DFT results

ScMo3Mn2Ru6Ga4 (space group R-3m), (11-20) surface; r²SCAN; surface energy 2.14 J/m2
C6H14N4O8S2 (space group No. 9); HSE06; calculated smallest direct gap 4.65 eV; calculated band-gap energy (incl. SOC) 4.65 eV
RhPdSb4 (space group P21/c); HSE06; calculated band-gap energy (incl. SOC) 0.00 eV
Li4CuNpO6 (space group C2); r²SCAN; energy separation to the next valence band of the same spin 0.26 eV
SrZrO2Te (space group P4mm); r²SCAN; density ρ 5.220 g/cm3; ⟨d_NN⟩ 2.329 Å; unit cell dimension a 4.073 Å; c 6.492 Å; avg. 1NN shell distance (Te site) 2.778 Å
Li3ZrCl7 (space group Cm); r²SCAN+rVV10; hull distance 65 meV per atom; cohesive energy (E_coh) 3.92 eV per atom; density ρ 2.01 g/cm3
In2Po5 (space group No. 12), 2D sheet, 2 layers; r²SCAN+D4; energy of cleavage 0.29 J/m2
orthorhombic Ba3GeO (010) covered by orthorhombic CuSbS2 (100); r²SCAN+rVV10; work of interfacial separation 1.36 J/m2; shortest interfacial contact distance 2.03 Å
La11Ni4Zn9 (space group No. 65); r²SCAN+rVV10 (remark: the magnetic order is undecided); maximum local magnetic moment 0.07 μB; magnetic polarization J 0.01 T; spin polarization ratio at the Fermi energy (absolute value) 2 %; E(lowest non-FM order) − E(FM) 1 meV per magnetic atom
Eu2HoTaO6 (space group No. 14), at 300 K; r²SCAN; median mean free path (MFP) of heat-conducting phonons 41 nm; median group velocity of heat-carrying phonons 2.4 km/s; median τ of heat-carrying phonons 14 ps
Ni6AuZnN2 (space group Fm-3m), 197Au Mössbauer spectrum; r²SCAN; quadrupole splitting (QS) at the Au site 0.00 mm/s
Ca5Ni15B4 (space group No. 194); r²SCAN (remark: metallic, and in good metals electrons carry most of the heat); B/G ratio 2.05; longitudinal speed of sound 5.93 km/s; shear wave velocity 3.22 km/s; mean sound speed 3.59 km/s; characteristic Debye temperature Θ 459 K; minimum lattice thermal conductivity 1.3 W m-1 K-1
Ca6Ge2ON (space group No. 225); r²SCAN; unscreened Drude plasma energy 2.74 eV; lowest plasmon energy ħω_pl 10.45 eV; solar absorptance of an opaque sample 71 %; T_vis of a 10 nm film 65 %; ⟨ε_2^inter⟩ (800–2500 nm) 2.9
Y3Sb2Te (space group No. 164); GGA-PBEsol; frequency of the lowest Γ-point optical mode (negative values denote imaginary frequencies) 82.92 1/cm
CaLaCo2Al4 (space group P21/m), (001) surface; RPBE; ΔE_ads of undissociated N2 at the RPBE level -0.70 eV
Rb2Sb4S7 (space group No. 2); r²SCAN+rVV10; electron band mass 1.30 m_0
ZrFeIr4Zn2 (space group No. 123); r²SCAN; ⟨ε_2^inter⟩ (800–2500 nm) 23
KThCu2P2 (space group No. 164); r²SCAN; thorium 6d density of states at the Fermi energy per eV per thorium atom 0.98; thorium 5f density of states at the Fermi energy per eV per thorium atom 0.26; copper 3d density of states at the Fermi energy per eV per copper atom 0.080; phosphorus 3p density of states at the Fermi energy per eV per phosphorus atom 0.18
Zr2NiAu3 (space group No. 99); MACE-MPA-0 (machine-learned potential); modulus of rigidity (Hill average) 37.53 GPa; modulus of elasticity (Hill average) 104.1 GPa; elastic constant C11 161.5 GPa; elastic constant C12 150.1 GPa; elastic constant C13 126.3 GPa; elastic constant C33 277.6 GPa
CuBSeS (space group No. 24); a fit to the RPA's screening (on r²SCAN's bands); range-separation parameter 1.35 Å⁻¹
K2CdPb (0 0 1) (space group No. 63), K2Pb termination above Cd, from the bulk band edges; HSE06; surface electron affinity 2.64 eV
Hg2SnI2 (space group Cmmm); r²SCAN+rVV10; position of the reflectivity dip 420 nm; reflectivity at the dip 36 %
PtAu2 (space group P-3m1), (10-10) surface, 12.2 Å film; TM (remark: doubtful: it includes the strain energy of another functional's geometry); surface energy 1.67 J/m2
BaCaO2 (space group No. 62), substitutional N on the O site (N_O), site 4c at 0.22 0.25 0.48; r²SCAN with HSE06 band edges; photoluminescence linewidth at 300 K for recombination of a valence-band hole with the defect in charge state -1 0.51 eV
RhPd3Cu2 (space group No. 123); r²SCAN; imaginary dielectric function ε_2 (interband only) at 0.5 eV 96; imaginary dielectric function ε_2 (interband only) at 0.75 eV 72; imaginary dielectric function ε_2 (interband only) at 1 eV 52; imaginary dielectric function ε_2 (interband only) at 1.25 eV 39; imaginary dielectric function ε_2 (interband only) at 1.5 eV 28; imaginary dielectric function ε_2 (interband only) at 2 eV 20
Pd6Ge2S (space group No. 189); r²SCAN; palladium 4d density of states at the Fermi energy per eV per palladium atom 0.24; germanium 4s density of states at the Fermi energy per eV per germanium atom 0.079; germanium 4p density of states at the Fermi energy per eV per germanium atom 0.30; sulfur 3p density of states at the Fermi energy per eV per sulfur atom 0.44
Sr2YNbO6 (space group No. 12); HSE06; calculated smallest direct gap 4.87 eV; calculated band-gap energy (incl. SOC) 4.80 eV [measured: Sr2YNbO6 (P21/c): band gap 3.9 eV (powder, diffuse reflectance)]
Hf6PtSn2 (space group No. 189); r²SCAN; ρλ along the worst axis 53.0 ×10⁻¹⁶ Ω m²
HfS3 (space group P21/m); r²SCAN+rVV10; single-crystal elastic constant C46 0.7 GPa
Ba6PtRu2O12Cl2 (space group P-3m1), (01-11) surface, ending in O over Ba and BaO2Cl; r²SCAN; surface energy 0.56 J/m2
Al4(P2S6)3 (space group C2); r²SCAN+rVV10; shear elastic modulus 21.8 GPa; Young's modulus of elasticity 53.7 GPa; Poisson ratio 0.23; density ρ 2.52 g/cm3; B 26.1 GPa; A_U 5.6
Co2SbTe3 (space group Pm); r²SCAN; principal EFG component V_zz at the Sb site 29.3 ×10²¹ V/m²; (V_xx − V_yy)/V_zz at the Sb site 0.08; magnitude of C_Q(Sb) 384 MHz; Sb NQR frequency ν_NQR (highest line) 115 MHz